At the r2SCAN+rVV10 level, Cs2GeSe3 (C2/m) shows a DOS effective mass m_d* of the conduction band of 1.8 mₑ, a CB effective density of states at 300 K of 6.2e+19 cm^-3, an energy separation to the next conduction band of 0.42 eV, a hole effective mass of 2.1 mₑ, a m_h* (DOS) of 2.2 mₑ and a valence-band effective DOS at 300 K of 8e+19 cm^-3.
At the r2SCAN+rVV10 level, amorphous Si52N25C23 at 2.590 g/cm³ (remark: a learned potential made the glass) shows an ion-clamped dielectric constant of 7.80 and a zero-frequency dielectric constant of 13.1.
At the HSE06 level, GaAlTe3 (R32) shows a N(E) within ~0.2 eV of E_F of 0.053 states/eV per atom.
At the r2SCAN with spin–orbit coupling level, electron transport in beta-CN2Sr (R-3m) shows a S at carrier concentration 1e+18 cm⁻³ and T = 900 K of -568 μV/K, a S at carrier concentration 1e+19 cm⁻³ and T = 900 K of -371 μV/K and a S at carrier concentration 1e+20 cm⁻³ and T = 900 K of -184 μV/K.
At the r2SCAN level, CsK2HgCl5 (Immm) shows a bandgap (r2SCAN, SOC not included) of 2.46 eV.
At the HSE06 level, At3Mo (P6_3/mcm) shows a theoretical minimum direct energy gap of 2.13 eV.
Measurements on Si2Ti (Cmcm) find a density of 3.9 g/cm³ (C49). Measurements on Si2Ti (C49, Cmcm) find a Young's modulus of 142 GPa (film, wafer curvature). Measurements on Si2Ti (Cmcm) find a Poisson's ratio of 0.27 (film, substrate curvature and X-ray diffraction). Measurements on Si2Ti (Fddd) find a shear modulus of 116.9 GPa (single crystal, Hill average of Nakamura's measured elastic constants) and a bulk modulus of 148.9 GPa (single crystal, Hill average of Nakamura's measured elastic constants). At the r2SCAN level, C49 Si2Ti (Cmcm) shows a modulus of elasticity in shear of 116 GPa, a tensile modulus of 270 GPa, a Poisson coefficient of 0.17, a density of 4.07 g/cc, a bulk modulus (K) of 131 GPa and a universal anisotropy factor A_U of 0.29.
According to HSE06, Au4In7Sn (P-43m) has a minimum optical phonon frequency ω_min at the Γ point (imaginary modes negative) of 54.31 cm-1.
According to r2SCAN+rVV10, Bi2S2Se (Immm) has a stiffness matrix element C44 of 2.0 GPa, a stiffness matrix element C55 of 31.0 GPa and a stiffness matrix element C66 of 19.3 GPa.
According to r2SCAN, AlAu4Y5 (P4/mmm) has a worst-axis resistivity scaling figure of merit ρ_0 × λ of 22.4 ×10⁻¹⁶ Ω m².
According to r2SCAN+rVV10, SeTe2Zn3 (Cc) has a mean atomic volume of 26.1 A^3/atom.
According to r2SCAN, ScV3O9 (C2/c) has a mean atoms-in-molecules (AIM) charge on Sc of 2.19 e, a mean atoms-in-molecules (AIM) charge on V of 2.31 e and a mean atoms-in-molecules (AIM) charge on O of -1.01 e.
At the r2SCAN level, EuO8Sr2V2 (R-3m) shows an average QTAIM atomic volume of Sr of 16.1 Å^3, an average QTAIM atomic volume of Eu of 18.2 Å^3, an average QTAIM atomic volume of V of 7.3 Å^3 and an average QTAIM atomic volume of O of 14.6 Å^3.
According to r2SCAN, a neutral O vacancy in CaSc2O4 (Pnma) (site 4c at 0.08 0.25 0.58, O-rich) has an energy of formation with atoms fixed at their unrelaxed positions of 7.15 eV and a ΔM_tot of 0.0 Bohr magnetons.
According to r2SCAN+rVV10, C2N2S2Zn (C2/m) has a minimum optical phonon frequency ω_min at the Γ point (imaginary modes negative) of -52.75 cm-1.
According to r2SCAN, CuGa2V (P4/mmm) has a theoretical energy band gap of 0.00 eV.
According to r2SCAN, GaLiN2Sr (C2/m) has a mean onsite force constant of the lithium atoms of 87 N/m, a mean onsite force constant of the strontium atoms of 109 N/m, a mean onsite force constant of the gallium atoms of 263 N/m and a mean onsite force constant of the nitrogen atoms of 180 N/m.
At the r2SCAN level, scheelite-type NaO4Tc (I4_1/a) shows an incompressibility of 32 GPa.
At the r2SCAN with HSE06 band edges level, a nitrogen-for-oxygen substitution in O5Se2Zn (Pbcn) (site 4c at 0 0.43 0.25, in equilibrium with the phases into which the crystal would decompose) shows a formation energy (E_F = E_g/2) of 3.00 eV.
At the r2SCAN+rVV10 level, CsPo4Rb (P4/mmm) shows a D(E_F) with spin-orbit interaction of 0.38 per eV per atom.
According to r2SCAN with HSE06 band edges, Si vacancy in reidite (ZrSiO4) (I41/a) (remark: further charges may be stable) has a transition level (-1/-4) above E_v of 2.36 eV and a transition level (-1/-4) below E_c of 3.62 eV.
At the r2SCAN+rVV10 with HSE06 band edges level, a manganese-for-strontium substitution in Au2S2Sr (I4_1/amd) shows a donor level (+1/0) above E_v of 0.27 eV and a donor level (+1/0) below E_c of 2.15 eV.
According to r2SCAN+U+rVV10, Cl8Co2CsSc (C2/m) has a hole effective mass along a direction 16° from [101] of 4.8 mₑ, an effective mass of holes in the b direction of 18 mₑ and a hole effective mass along a direction 21° from [10−1] of 23 mₑ.
According to r2SCAN, As3O2Sc4Sr2 (I4/mmm) has a stiffness matrix element C11 of 177 GPa, a stiffness matrix element C12 of 73.2 GPa, a stiffness matrix element C13 of 34.4 GPa, a stiffness matrix element C33 of 109 GPa, a stiffness matrix element C44 of 45.0 GPa and a stiffness matrix element C66 of 64.6 GPa.